| formula | symmetry | system | theory | remark | result | observed |
|---|---|---|---|---|---|---|
| Mo11Cr5 | Pm | - | DFT (r2SCAN) | - | volume 15 Å³ per atom | - |
| LaIrAuGa2 | P4/nmm | - | DFT (r2SCAN) | - | La 5d electron count per atom (filled states) 2.0; occupied La 5d band center relative to the Fermi level -2.69 eV; La 4f electron count per atom (filled states) 0.2; occupied La 4f band center relative to the Fermi level -1.79 eV; Ir 5d electron count per atom (filled states) 8.1; occupied Ir 5d band center relative to the Fermi level -2.56 eV | - |
| Y3NiIn3Ge2 | P-62m | - | DFT (r2SCAN) | - | In 5p electron count per atom (filled states) 2.2; occupied In 5p band center relative to the Fermi level -3.52 eV; Ge 4s electron count per atom (filled states) 1.3; occupied Ge 4s band center relative to the Fermi level -8.99 eV; Ge 4p electron count per atom (filled states) 3.0; occupied Ge 4p band center relative to the Fermi level -2.97 eV | - |
| CsSbF4 | Pbam | interstitial H, in the growth that favours it most | r²SCAN with HSE06 band edges | - | formation energy at the VBM for charge state +1 -1.45 eV; formation energy at the VBM for charge state 0 2.68 eV; formation energy at the VBM for charge state -1 5.08 eV | - |
| ordered Ba0.125Sr0.25Ca0.625 | Pbam | - | DFT (r2SCAN) | - | net magnetic moment μ 0.0 Bohr magnetons per atom | - |
| LiAgAlInS4 | I-4 | under +2.25% shear between [001] and [100] | hybrid DFT (HSE06) | - | calculated E_gap 3.0 eV | - |
| Zn2SnGeBi4 | I-4 | - | optB86b-vdW | - | calculated E_gap 0.0 eV | - |
| GaB3N3P | P3m1 | - | r²SCAN+rVV10 | - | hole effective mass mh* harmonically averaged over directions 0.344 m0 | - |
| Ta2NbRe | Fm-3m | (110) surface | DFT (r2SCAN) | on (110), O next to Nb and Ta, H to Nb and Re | energy barrier for H2O dissociation from the molecularly adsorbed state (r²SCAN) 0.33 eV; r2SCAN transition-state energy for H2O dissociation -0.506 eV | - |
| IrRh7 | Fm-3m | - | DFT (PBEsol) | - | electronic DOS in a window of about ±0.2 eV centered on the Fermi energy 1.282 states/eV per atom; arithmetic mean of the Voigt and Reuss shear moduli 183.3 GPa; modulus of elasticity (Hill average) 458.8 GPa; single-crystal elastic constant C11 489.1 GPa; single-crystal elastic constant C12 217.4 GPa; single-crystal elastic constant C44 224.0 GPa | - |
| IrPd2In4 | I4/mmm | - | DFT (r2SCAN) | - | zz component of the Pd electric-field-gradient tensor in its principal axis system -2.62 ×10²¹ V/m²; η of the EFG at Pd 0.88; abs(CQ) for Pd 41.8 MHz; highest Pd NQR frequency 11.3 MHz; zz component of the In electric-field-gradient tensor in its principal axis system 16.0 ×10²¹ V/m²; η of the EFG at In 0.61 | - |
| SiSe2 (silicon diselenide) | I-42d | point defect Si_i | hybrid DFT (HSE06) | - | transition level (2+/0) above Ev 1.48 eV; transition level (2+/0) below Ec 1.80 eV; acceptor level (0/1−) above Ev 1.92 eV; acceptor level (0/1−) below Ec 1.36 eV; double acceptor level (1−/2−) above Ev 2.42 eV; double acceptor level (1−/2−) below Ec 0.85 eV | - |
| Cs2PoI6 | Fm-3m | (111) slab, 20.3 Å thick | hybrid DFT (HSE06) | - | calculated E_gap 2.6 eV | - |
| Cs3CuCl5 | Ibam | - | r²SCAN+rVV10 | - | single-crystal elastic constant C11 20.1 GPa; single-crystal elastic constant C12 8.8 GPa; single-crystal elastic constant C13 12.8 GPa; single-crystal elastic constant C22 26.3 GPa; single-crystal elastic constant C23 11.5 GPa; single-crystal elastic constant C33 25.1 GPa | - |
| CrPd12Sn3 | P4/mmm | - | DFT (r2SCAN) | - | unsigned on-site spin magnetic moment (Cr, w/ SOC) 3.36 μB | - |
| Ba3Cu2Ag4 | C2/m | - | DFT (r2SCAN) | - | zz component of the Cu electric-field-gradient tensor in its principal axis system 4.51 ×10²¹ V/m²; η of the EFG at Cu 0.06; abs(CQ) for Cu 24.0 MHz; highest Cu NQR frequency 12.0 MHz | - |
| Mg3RuRh2Sn3 | P-62m | - | DFT (r2SCAN) | - | maximum ρλ over the transport axes 17.5 ×10⁻¹⁶ Ω m² | - |
| BaCuSn3 | I4mm | -1% biaxial strain parallel to (100) | DFT (r2SCAN) | - | lowest zone-centre optic mode frequency (negative when imaginary) 67.10 1/cm | - |
| ScMgB4 | Immm | - | DFT (r2SCAN) | - | bare plasma frequency ωpl 3.50 eV; root-mean-square Fermi velocity 5.17 ×10⁵ m/s; product of electrical resistivity ρ and carrier mean free path λ 23.6 ×10⁻¹⁶ Ω m²; minimum plasma frequency 2.54 eV; largest principal plasma frequency 4.72 eV; electrical resistivity times electron mean free path (ρ·λ) for transport along the best axis 13.9 ×10⁻¹⁶ Ω m² | - |
| calcite lutetium borate | - | temp. 300 K | DFT (r2SCAN) | - | phonon frequency at which cumulative κ_lat reaches 50% of the total 55 1/cm; phonon frequency at which cumulative κ_lat reaches 90% of the total 145 1/cm | - |
| ZrMnNi4 | F-43m | - | DFT (r2SCAN) | - | L* (CIELAB colour) 83; a* -1; b* value 11; chroma (C*ab) 11 | - |
| PdSe2 (palladium diselenide) | P21/c | -1% biaxial strain parallel to (001) | DFT (LDA) | - | volume 20 Å³ per atom | unstrained PdSe2 (Pbca): volume 21.20 Å³/atom (diffraction) |
| Rb2NpPuSe4 | P2/m | - | r²SCAN+rVV10 | - | closest Np–Se contact distance 2.95 Å; closest Pu–Se contact distance 2.95 Å; closest Rb–Se contact distance 3.43 Å | - |
| Y3Pd4Zn4 | Immm | - | DFT (r2SCAN) | - | bare plasma frequency ωpl 3.86 eV; root-mean-square Fermi velocity 5.02 ×10⁵ m/s; product of electrical resistivity ρ and carrier mean free path λ 17.4 ×10⁻¹⁶ Ω m²; minimum plasma frequency 3.22 eV; largest principal plasma frequency 4.78 eV; electrical resistivity times electron mean free path (ρ·λ) for transport along the best axis 11.8 ×10⁻¹⁶ Ω m² | - |
| GdMgCu | P-62m | - | DFT (r2SCAN) | - | abs(CQ) for Mg 1.80 MHz; highest Mg NQR frequency 0.524 MHz | - |
| Ta2Se | P4/nmm | - | DFT (r2SCAN) | - | ρλ along the c-axis 40.33 10⁻¹⁶ Ω m² | - |
| RbAuI2Br | C2/m | - | r²SCAN+rVV10 | - | abs(CQ) for I 1365 MHz; highest I NQR frequency 409 MHz; zz component of the Br electric-field-gradient tensor in its principal axis system 41.4 ×10²¹ V/m²; η of the EFG at Br 0.02; abs(CQ) for Br 309 MHz; highest Br NQR frequency 154 MHz | - |
| SrLaPt4 | F-43m | - | DFT (r2SCAN) | - | bulk modulus 144 GPa | - |
| MnMoN2 | Pbcm | - | DFT (r2SCAN) | - | bulk modulus 252 GPa | - |
| ScTaO4 (scandium tantalate) | P21/c | - | DFT (r2SCAN) | - | shear modulus μ 107 GPa; elastic modulus 275 GPa; negative ratio of transverse to axial strain 0.28; crystal density 6.76 g/cm³; bulk modulus of elasticity 211 GPa; universal elastic anisotropy (AU) 1.6 | - |
| ZrNbFe2Ru2Sn2 | P-4m2 | double counting: fixed, bands: r2scan, kelvin: 600 | r²SCAN+DMFT at 600 K with a fixed double counting, paramagnetic | - | paramagnetic DMFT band gap 0.0 eV; largest long-lived local moment along one axis in paramagnetic DMFT 0.77 μB; highest DMFT-calculated instantaneous local moment along the quantization axis 1.80 μB | - |
| Ba6Rh2Cu | C2/m | - | r²SCAN+rVV10 | - | E_hull 63 meV/atom; crystal binding energy relative to isolated atoms 3.35 eV/atom; crystal density 4.73 g/cm³ | - |